Calculations on FeOCl (Pmmn) with DFT (PBEsol) yield a heat of formation of -1.05 eV per atom. In experiments on it, the formation enthalpy is -411 kJ/mol (powder, 298.15 K, HCl solution calorimetry).

Calculations on Al2Ba2Te5 (R-3m) with r2SCAN meta-GGA yield a calculated density of 4.66 g/cm³, a ΔE vs. competing phases of 233 meV/atom and a cohesive energy of 3.59 eV per atom.

With r2SCAN meta-GGA, we obtain for ZnIrMg2 (Cmcm) an absolute value of the nuclear quadrupole coupling constant of zinc of 46.5 MHz and a highest Zn NQR frequency of 13.9 MHz.

With r2SCAN meta-GGA, we obtain for La2AuSn8 (P4/mmm) a heat of formation of -0.34 eV per atom.

Calculations on BSi2As (I-42d) with DFT (PBEsol) yield a heat of formation of -0.06 eV per atom.

With r²SCAN+rVV10 shifted to the HSE06 gap, we obtain for EuKRb2Cl6 (R-3m) a RI (long-wavelength limit) of 1.55, a high-frequency dielectric constant of 2.40, a real refractive index (589 nm) of 1.58, a Δn(λ → ∞) of 0.009, a Δn(589 nm) of 0.014 and a direct optical absorption onset E_onset at 1 μm⁻¹ of 2.77 eV.

Calculations on Cd2PdNd (Cmcm) with r2SCAN meta-GGA yield an elastic modulus c44 of 36.5 GPa, an elastic modulus c55 of 53.3 GPa and an elastic modulus c66 of 32.9 GPa.

With r2SCAN meta-GGA, we obtain for Ta2Fe3Rh (P63/mmc) a real part of the relative permittivity at 633 nm of -2.6 and an imaginary permittivity ε″ at 633 nm of 30.

Calculations on NiTi4Zr (P4/mmm) with r2SCAN meta-GGA yield a Drude plasma frequency of 3.53 eV, an rms Fermi velocity ⟨v_F²⟩^(1/2) of 2.88 ×10⁵ m/s, a ρλ of 12.0 ×10⁻¹⁶ Ω m², an ω_p,min of 3.12 eV, a plasma frequency along the direction where it is highest of 3.71 eV and a ρ_0λ along the best axis of 10.6 ×10⁻¹⁶ Ω m².

With HSE06 hybrid DFT, we obtain for BiCaS2Br (C2/m) a calculated electronic band gap of 2.74 eV.

Calculations on ordered Mg0.25Hg0.25Zn0.5Se (P-4m2) (-4.5% (001) biaxial strain, out-of-plane dimension fixed) with PET-OMat-S (machine-learned potential) yield a lowest optical phonon frequency at Γ (imaginary shown as negative) of 21.42 cm⁻¹.

With r²SCAN+rVV10, we obtain for YSb (100) on Mo2N (001) a separation work of 2.58 J/m², a shortest interfacial contact distance of 2.37 Å and a contact potential difference Φ(film) − Φ(substrate) of 0.319 eV.

Calculations on CO2 (P4_2/mnm) with r²SCAN+rVV10 (remark: doubtful: it includes the strain energy of another functional's geometry) yield a heat of formation of -1.35 eV per atom.

With r²SCAN with HSE06 band edges, we obtain for F on O's site in SrGa2O4 (P21) (site 2a at 0.09 0.48 0.73, in the growth that favours it most) (remark: further charges may be stable) a formation energy with the Fermi level at midgap of 0.16 eV.

Calculations on Rh2Hf (Cmmm) with r2SCAN meta-GGA yield a heat of formation of -0.88 eV per atom.

With SevenNet-l3i5 (machine-learned potential), we obtain for CoRh4 (C2/m) (remark: without LO-TO splitting) a maximum zone-center phonon frequency (no LO-TO splitting) of 233 cm⁻¹.